Computed values

Formula	Space group	System	Theory	Remark	Result	experiment
boron nitride (BN)	#216	-	r²SCAN0	without LO-TO splitting	highest optical phonon frequency at Γ 1085 cm^-1	highest zone-centre phonon 1055 cm⁻¹ (zinc blende, UV Raman)
ordered In₀.₅Al₀.₅P₀.₇₅As₀.₂₅	#160	uniaxially strained by +2% along [0001]	PBEsol	doubtful	average ε_∞ 10.27; directionally averaged long-wavelength refractive index 3.205	-
CaNi₂Zn₄	#139	-	r2SCAN	-	ħω_p 4.47 eV; Fermi-surface rms average of v_F 4.52 ×10⁵ m/s; ρ_0λ product 11.8 ×10⁻¹⁶ Ω m²; lowest Drude plasma frequency 3.67 eV; Drude plasma energy (maximum over directions) 4.82 eV; ρλ along the most favorable axis 10.5 ×10⁻¹⁶ Ω m²	-
calcium pyroniobate (Ca₂Nb₂O₇)	#12	-	r2SCAN	-	high-frequency dielectric constant ε_∞ 3.37; ionic dielectric constant 7.66; optical index n 1.84; birefringence δ 0.102; reflectance in the transparent region below the gap 0.087; high-frequency polarizability α_∞ 18.5 Å³ per formula unit	Ca2Nb2O7 (P21): refractive index 1.97 (single crystal, least principal value)
ferric oxide (0001)/rhombohedral alumina (0001) interface	-	-	r²SCAN+rVV10 with HSE06 band edges	-	valence band step from the substrate to the film 0.866 eV; conduction band step from the substrate to the film -3.89 eV	-
neodymium hexaboride (NdB₆)	#221	-	HSE06+D3	-	elastic tensor component C33 514 GPa; elastic tensor component C44 74.7 GPa; elastic tensor component C66 74.7 GPa	C44 59 GPa (single crystal, 200 K, ultrasonic)
TaFe₃B₂	#191	-	r2SCAN	-	ħω_p 3.15 eV; Fermi-surface rms average of v_F 3.09 ×10⁵ m/s; ρ_0λ product 16.2 ×10⁻¹⁶ Ω m²; lowest Drude plasma frequency 2.95 eV; Drude plasma energy (maximum over directions) 3.52 eV; ρλ along the most favorable axis 14.4 ×10⁻¹⁶ Ω m²	-
Ca₂AlF₇	#62	conduction electrons	r²SCAN with spin–orbit coupling	-	thermopower S with 1e+18 carriers/cm³ at 600 K -520 uV/K; thermopower S with 1e+19 carriers/cm³ at 600 K -324 uV/K; thermopower S with 1e+20 carriers/cm³ at 600 K -144 uV/K	-
NbV5Mo2	I4/mmm	-	r2SCAN	-	450 nm reflectance 54 %; 550 nm reflectance 58 %; 633 nm reflectance 59 %; 650 nm reflectance 59 %	-
Cs₂PuV₃F₁₂	#12	-	r²SCAN+U	-	cell volume per atom 16.7 Å^3/atom	-
C₄Cl₃CoO₄Ge	#146	pressure: 0.5 GPa	r²SCAN+D3(BJ)	-	effective mass of electrons 2.33 m_e	-
Ag₂NiScF₇	#44	-	r²SCAN+U	-	total magnetic moment per atom 0.00 μB/atom	-